Simulation summary

- NaHSO4·H2O (Cc): r²SCAN (remark: signs depend on the cell's orientation) piezoelectric coefficient d11 -1.7 pC/N, piezoelectric coefficient d12 0.5 pC/N, piezoelectric coefficient d13 -2.6 pC/N, piezoelectric coefficient d15 2.9 pC/N, piezoelectric coefficient d24 3.0 pC/N, piezoelectric coefficient d26 2.8 pC/N
- triclinic PtAuF₆ (platinum gold fluoride) (P1̄): r²SCAN Nv at 300 K 5.7e+20 cm⁻³, VB1–VB2 splitting in the spin channel of the VBM 0.00 eV, energy distance to the opposite-spin VBM 0.15 eV
- tetragonal Ba-Ag-Zn-Ga compound Ba₂AgZn₄Ga₃ (P4̄m2): r²SCAN ρ × λ (worst axis) 33.5 ×10⁻¹⁶ Ω m²
- CdZn4S5 (P3m1), Zn on Cd's site, site 1a at 0 0 0, in the growth that favours it most: r2SCAN with HSE06 band edges (remark: Its formation energy is below zero at every Fermi level, so either the crystal takes up this defect in bulk, or a competing phase that would limit it isn't listed) midgap formation energy -0.25 eV
- rhombohedral Ti₆HgB₈C (R3m): phonons alone in r2SCAN, at 300 K r2SCAN electron mean free path at 300 K 22.8 nm
- MoO₃ (100) grown on Cs₂S (100): r2SCAN+rVV10 ideal work of separation 0.940 J m⁻², smallest cross-interface atomic separation 2.97 Å, interfacial dipole energy 4.93 eV
- rhombohedral AlCrF₆ (aluminum chromium fluoride) (R3̄), at 300 K: r2SCAN+U lattice thermal conductivity κL in the a direction 13 W/m-K, κL along b 13 W/m-K, phonon thermal conductivity parallel to c 20 W/m-K
- orthorhombic La-Cu-Au compound LaCuAu₃ (Cmcm): r²SCAN La 5d electron count per atom (filled states) 2.1, occupied La 5d band center relative to the Fermi level -3.06 eV, La 4f electron count per atom (filled states) 0.2, occupied La 4f band center relative to the Fermi level -2.50 eV, Cu 3d electron count per atom (filled states) 9.8, occupied Cu 3d band center relative to the Fermi level -2.64 eV
- tetragonal SrFe₂C₂ (strontium iron carbide) (I4/mmm): optB88-vdW average volume per atom 12.8 Å^3/atom
- orthorhombic calcium indate (Pnma): r²SCAN 11 component of the elastic stiffness tensor in Voigt notation 213 GPa, 12 component of the elastic stiffness tensor in Voigt notation 88.8 GPa, 13 component of the elastic stiffness tensor in Voigt notation 103 GPa, 22 component of the elastic stiffness tensor in Voigt notation 302 GPa, 23 component of the elastic stiffness tensor in Voigt notation 97.1 GPa, 33 component of the elastic stiffness tensor in Voigt notation 269 GPa
- Ni₂Ge (001) grown on ScAlN₂ (100) [wurtzite (11-20)]: r2SCAN+rVV10 smallest cross-interface atomic separation 1.80 Å, interfacial dipole energy 2.38 eV
- K4ZnBi2 (R-3m): HSE06+D3 average volume per atom 41.5 Å^3/atom; vs lab value: K4ZnBi2 (C2221): volume 40.82 Å³/atom (293 K, diffraction)